DFT results

r²SCAN predicts that intermetallic YPt₂Ga₂ (P4/nmm, tetragonal) has a N(EF) with SOC of 0.46 per eV per atom.

AM05 predicts that Ta₂GaC MAX phase (P6₃/mmc, hexagonal) (-1.2% biaxial strain in the (0001) plane) has an average DOS within approximately ±0.2 eV of the Fermi level of 0.362 states/eV per atom, an E_strain of 4.198 meV atom⁻¹ and a mean in-plane stress σ∥ (positive = tensile) of -4.072 GPa.

r²SCAN predicts that intermetallic ScAgGa₂ (Cmcm, orthorhombic) has an interband part of Im ε(ω) at a photon energy of 0.5 eV of 36, an interband part of Im ε(ω) at a photon energy of 0.75 eV of 38, an interband part of Im ε(ω) at a photon energy of 1 eV of 27, an interband part of Im ε(ω) at a photon energy of 1.25 eV of 27, an interband part of Im ε(ω) at a photon energy of 1.5 eV of 30 and an interband part of Im ε(ω) at a photon energy of 2 eV of 23.

r²SCAN gives the hafnium zirconium titanium arsenide HfZrTi₂As₂ (I4mm, tetragonal) (at 2.5 GPa) an average DOS within approximately ±0.2 eV of the Fermi level of 0.462 states/eV per atom.

r²SCAN predicts that the (10-1) surface of Ti6C5 (C2/m) (ending in Ti over Ti4C5) has a surface energy γ of 2.02 J m-2.

PBEsol gives thortveitite-type indium disilicate (-2.4% uniaxial strain along [010]) a lowest zone-centre optic mode frequency (negative when imaginary) of 106.9 1/cm, an average high-frequency dielectric constant of 3.514 and a n∞ (orientational average) of 1.875.

r²SCAN gives Cl4 K3 N1 O3 Zn1 (Pnma, orthorhombic) an O a-axis RMS displacement at 298 K of 0.162 Å, an O rms displacement from equilibrium along b, ⟨u_b²⟩^(1/2), at 298 K of 0.174 Å and an O c-axis RMS displacement at 298 K of 0.201 Å.

HSE06 predicts that a substitutional Nb impurity at the Ti site (NbTi) in karrooite (magnesium dititanate) (remark: further charges may be stable) has a (+/0) thermodynamic transition level above the valence band edge of 4.17 eV and a (+/0) thermodynamic transition level below the conduction band edge of 0.31 eV.

r²SCAN gives the cesium beryllium chromium sulfide CsBeCrS₃ (Cmcm, orthorhombic) a DOS effective mass md* of the conduction band of 4.0 m0, a NC (300 K) of 2e+20 cm^-3, a separation between the lowest conduction band and the next one of the same spin of 0.54 eV, a valence-band hole effective mass of 1.8 m0, a m*_DOS,h of 4.7 m0 and an effective DOS Nv (T = 300 K) of 2.6e+20 cm^-3.

r²SCAN+rVV10 gives the copper tungsten telluride Cu₂WTe₄ (P-42m, tetragonal) (at 600 K) a median speed of heat-carrying phonons along the highest-κ direction of 1.2 km/s and a median relaxation time τ of the heat carriers in the direction of maximum thermal conductivity of 14 ps.

r²SCAN gives Ag2Zn2AlGaS6 (P1) a mean atomic volume of 20.8 Å^3/atom.

r²SCAN+rVV10 predicts that intermetallic La₂CoGaBi (P4/mmm, tetragonal) has an unsigned quadrupole coupling constant (QCC) of Co of 145 MHz, a highest NQR transition frequency for Co of 31.2 MHz, a Vzz at the Ga nucleus of -26.0 ×10²¹ V/m², an asymmetry parameter of the electric field gradient at Ga of 0.00, an unsigned quadrupole coupling constant (QCC) of Ga of 108 MHz and a highest NQR transition frequency for Ga of 53.8 MHz.

r²SCAN+rVV10 predicts that NaLaSn2Se4 (P2/m) has an average Bader charge of Na of 0.85 e, an average Bader charge of La of 1.79 e, an average Bader charge of Sn of 0.97 e and an average Bader charge of Se of -1.15 e.

PBEsol+DMFT at 600 K with U = 6 eV, J = 0.45 eV and a fixed double counting, paramagnetic gives the vanadium chromium carbide V₂CrC₂ (I4/mmm, tetragonal) (u: 6.0, j: 0.45, double counting: fixed, bands: pbesol, kelvin: 600) an energy gap from paramagnetic DMFT of 0.0 eV, an effective mass enhancement from dynamical mean-field theory of 1.50, a Sommerfeld parameter γ per f.u. in dynamical mean-field theory (DMFT) of 13.1 mJ/(mol K²), a max. long-lived local moment mz (DMFT, PM phase) of 0.73 Bohr magnetons and a largest unscreened (instantaneous) local moment along one axis within DMFT of 2.08 Bohr magnetons.

r²SCAN predicts that intermetallic CaCo₂Ga (Pmma, orthorhombic) has a free-carrier plasma frequency of 4.33 eV, a square root of the mean-square Fermi velocity of 5.01 ×10⁵ m/s, a product of electrical resistivity ρ and carrier mean free path λ of 15.7 ×10⁻¹⁶ Ω m², a minimum plasma frequency of 3.98 eV, a maximum plasma energy ħω_p of 4.84 eV and a product of bulk resistivity and mean free path (ρ0λ) along the optimal axis of 11.6 ×10⁻¹⁶ Ω m².

rVV10 gives C₂₂H₁₄N₂ (P2₁/c, monoclinic) (at 1.5 GPa) a mean atomic volume of 8.5 Å^3/atom. Measurements on C22H14N2 (P21/c) at ambient pressure find a volume of 9.59 Å³/atom (293 K, diffraction).

r²SCAN predicts that MgTa2O6 (P42/mnm) (-4.5% biaxial strain in the (001) plane) has a harmonic mean of the directional hole effective masses of 1.750 m0, an E_strain of 54.66 meV atom⁻¹ and a mean in-plane stress σ∥ (positive = tensile) of -17.74 GPa.

r²SCAN predicts that the hafnium titanium silicide HfTiSi (P4/nmm, tetragonal) has a log-log slope of magnetic moment versus volume of 1.38 and a bulk modulus B of 143 GPa.

r²SCAN predicts that intermetallic La₂ScAu₄Al₃ (P-4m2, tetragonal) has a N(EF) with SOC of 0.60 per eV per atom.

PBEsol predicts that a neutral Li interstitial in SrHfP2 (R3m) (28-atom cell) has an average DOS within approximately ±0.4 eV of the Fermi level of 0.220 states/eV per atom.

r²SCAN gives O9 Rh2 Se3 (P6₃/m, hexagonal) a bulk modulus of 41 GPa.

r²SCAN+rVV10 predicts that the thallium indium gallium chloride TlIn₂GaCl₆ (R3, rhombohedral) has a dNN(In–Cl) of 2.52 Å, a dNN(Ga–Cl) of 3.01 Å and a dNN(Tl–Cl) of 3.16 Å.

PBEsol predicts that intermetallic NbAlMo₆ (P4/mmm, tetragonal) (+4.5% biaxial strain in the (001) plane, other dimensions held) has an average DOS within approximately ±0.2 eV of the Fermi level of 0.989 states/eV per atom, an E_strain of 92.91 meV atom⁻¹ and a mean in-plane stress σ∥ (positive = tensile) of 19.55 GPa.

r²SCAN gives the potassium chromium rhodium sulfide K₂CrRh₂S₆ (C2/m, monoclinic) a magnetic moment per atom of 0.18 μB per atom.

HSE06 predicts that intermetallic Ti₆VCrMn₈ (I4/mmm, tetragonal) has an average DOS within approximately ±0.4 eV of the Fermi level of 0.673 states/eV per atom.

r²SCAN predicts that the lanthanum platinum boride La₃Pt₁₃B₂ (P6/mmm, hexagonal) has a resistivity × MFP, worst axis of 26.9 ×10⁻¹⁶ Ω m².

r²SCAN predicts that the (001) facet of Cu2 Hg1 Se4 Si1 (I-42m, tetragonal) (top layer half a plane of Cu, then 2 Se) has an outward displacement of the outermost Cu atoms relative to the slab centre of -1.17 Å.

r²SCAN+rVV10 shifted to the HSE06 gap predicts that the rubidium ruthenium chloride RbRuCl₆ (R-3m, rhombohedral) has an ordinary refractive index at 589 nm of 3.82 and a RI at 589 nm (along c) of 3.56.

HSE06+SOC gives holes in wulfenite (lead(II) molybdate) (I4₁/a, tetragonal) a Seebeck coefficient at 600 K and a carrier concentration of 1e+18 cm⁻³ of 755 μV/K, a Seebeck coefficient at 600 K and a carrier concentration of 1e+19 cm⁻³ of 557 μV/K, a Seebeck coefficient at 600 K and a carrier concentration of 1e+20 cm⁻³ of 359 μV/K and a Seebeck coefficient at 600 K and a carrier concentration of 1e+21 cm⁻³ of 166 μV/K.

r²SCAN+rVV10 gives the cesium niobium antimonide Cs₃Nb₉Sb₇ (P-6m2, hexagonal) a formation energy per atom of -0.36 eV/atom.

r²SCAN predicts that the (110) facet of intermetallic W₂Ga₅ (P4/mbm, tetragonal) (top layer WGa₂, then 2 Ga) has an outward displacement of the outermost W atoms relative to the slab centre of -0.23 Å and an outward displacement of the outermost Ga atoms relative to the slab centre of 0.19 Å.

PET-OMat-S (machine-learned potential) gives W2MoCrC4 (P-62m) a bulk modulus of 344 GPa.